BaPd₅Ag₇ in Imm2 was studied in DFT-r2SCAN, where its imaginary part of the dielectric constant due to interband transitions at 0.5 eV equals 64, its imaginary part of the dielectric constant due to interband transitions at 0.75 eV equals 58, its imaginary part of the dielectric constant due to interband transitions at 1 eV equals 36, its imaginary part of the dielectric constant due to interband transitions at 1.25 eV equals 22, its imaginary part of the dielectric constant due to interband transitions at 1.5 eV equals 16 and its imaginary part of the dielectric constant due to interband transitions at 2 eV equals 13.
germanium monosulfide (GeS) in P31c was studied in optB86b-vdW, where its sliding barrier ΔE_slide equals 0.35 meV/Å^2 and its interlayer sliding barrier (at the harder gap if there are two) equals 26.56 meV/Å^2.
Within DFT-r2SCAN, ordered Ba₀.₅Sr₀.₅Ge in Pmmn is found to have a V/N of 30.8 Å3/atom.
The point defect Cr(Ge) in beta-germanium nitride was studied in r²SCAN with HSE06 band edges, where its ZPL (e⁻ capture at q = +1) equals 2.45 eV, its Franck-Condon shift dFC for capture of an electron by a center of charge +1 equals 0.55 eV, its average phonon energy ⟨ħω⟩ for electron trapping at a defect of charge +1 equals 96 meV, its lower limit on the Huang–Rhys factor for electron capture by a center of charge +1 equals 5.7, its classical barrier for nonradiative electron capture in the +1 charge state equals 1.64 eV and its luminescence band maximum for radiative capture of an electron by the defect with charge +1 equals 1.90 eV.
Within DFT-r2SCAN, CdScIO₆ in P3̄1c is found to have a ΔEf of -1.55 eV/atom.
CsMgBiBr₆ in P3̄1c was studied in DFT-PBEsol, where its calculated Eg equals 3.47 eV.
Within r²SCAN shifted to the HSE06 gap+SOC, Ba₂AcPaAs₄ in P2/m is found to have a calculated optical absorption onset relative to Eg of 0.32 eV, an E_onset (direct absorption, α = 10/μm) of 1.26 eV, an α_direct at λ = 589 nm of 28 per μm and an ideal solar cell efficiency for a 0.5 μm thick absorber with direct absorption only of 10.6 %.
Within DFT-HSE06, the (100) surface of Sr4PtZr3O12 in P-1 (ending in O over O and O, from the bulk band edges) is found to have an E_vac − E_CBM of 2.71 eV.
Within r²SCAN+rVV10 with HSE06 band edges, the point defect V(Ca) in SrCa₂Se₃ in P3̄m1 (in the growth that favours it most) is found to have a formation energy in the -1 charge state with the Fermi level at the valence band maximum of 3.12 eV and a formation energy in the -2 charge state with the Fermi level at the valence band maximum of 3.99 eV.
Within DFT-r2SCAN, Sc₃P₂ in Pnma is found to have a V/N of 18.9 Å3/atom.
rock salt lithium fluoride was studied in r²SCAN shifted to the HSE06 gap, where its E_onset (direct absorption, α = 10/μm) equals 11.85 eV, its α_direct at λ = 589 nm equals 0.00 per μm and its ideal solar cell efficiency for a 0.5 μm thick absorber with direct absorption only equals 0.0 %.
Within DFT-r2SCAN, Sc₄SnSiN in Cmcm is found to have an unsigned quadrupole coupling constant (QCC) of N of 1.26 MHz and a highest ν_NQR(N) of 0.944 MHz.
CuInHfS₃ in P2₁/m was studied in DFT-r2SCAN, where its elastic constant C46 equals 5.7 GPa.
Within DFT-HSE06, VNbO₄ in C2/m is found to have a V/N of 12.7 Å3/atom.
Within DFT-r2SCAN, Ba₃Ni₂P₄ in C2/m is found to have an imaginary part of the dielectric constant due to interband transitions at 3 eV of 6.9 and an imaginary part of the dielectric constant due to interband transitions at 5 eV of 7.8.
Within DFT-r2SCAN, YScZn₂ in P4/mmm is found to have a density of states at the Fermi energy of 0.90 per eV per atom.
Within Eliashberg theory (on r²SCAN's linear response, with PBEsol's spin-orbit correction), MoPt2-type WPt₂ is found to have a r2SCAN electronic specific heat coefficient γ, including any spin-orbit correction of 6.26 mJ/(mol K²), a Tc (anisotropic Eliashberg, r2SCAN, any SOC correction included) of 2.6 K, an electron-phonon coupling constant λ of 0.53, an isotropic Eliashberg Tc (r2SCAN, SOC-corrected where applicable) of 1.4 K, a r2SCAN London penetration depth λL in the clean limit, including any SOC correction of 43 nm and a r2SCAN superconducting coherence length in the clean limit, including any spin-orbit correction of 357 nm.
Within DFT-HSE06, RuNiAl in P3m1 (on the lattice of CoNiAl) is found to have an electronic DOS in a window of about ±0.2 eV centered on the Fermi energy of 0.763 states/eV per atom.
C₅H₁₄Cl₂N₂O₃Pt in P1̄ was studied in r²SCAN+rVV10, where its energy above hull (E_hull) equals 286 meV per atom, its cohesive energy Ec equals 4.02 eV/atom, its volumetric mass density equals 2.59 g/cm^3 and its E_form (SOC) equals -0.382 eV/atom.
Within r²SCAN+SOC, conduction electrons in rock salt lanthanum arsenide (remark: The undoped crystal's own electrons and holes change the coefficient by 10 μV/K or more up to 10¹⁹ per cm³ at 300 K, up to 10²⁰ at 600 K and up to 10²⁰ at 900 K, and the second set's often at heavier doping and lower temperature too. Those values hang on the overlap, and on giving electrons and holes the same relaxation time. r2SCAN can close a real gap. HSE06 gives these bands no gap) is found to have a (S²σ/τ)_max at T = 600 K subject to abs(S) ≥ 100 μV/K of 19 ×10¹⁰ W/(m K² s) and a (S²σ/τ)_max at T = 900 K subject to abs(S) ≥ 100 μV/K of 35 ×10¹⁰ W/(m K² s).
As measured, unstrained AlN (P63mc) has a volume of 10.43 Å³/atom (diffraction). w-aluminum nitride (-1.6% biaxial strain in the (11-20) plane) was studied in MEAM (force field), where its V/N equals 10.4 Å3/atom.
Within DFT-r2SCAN, PtU₂S₄ in Fdd2 is found to have a cohesive energy Ec of 5.62 eV/atom and a volumetric mass density of 8.87 g/cm^3.
ZrNi₂Al₅ in I4/mmm was studied in DFT-r2SCAN, where its calculated Eg equals 0.00 eV.
Sc6MgRu5 in Immm was studied in DFT-r2SCAN, where its optical dielectric constant (real part, 633 nm) equals 1.5 and its imaginary part of the dielectric constant at a wavelength of 633 nm equals 15.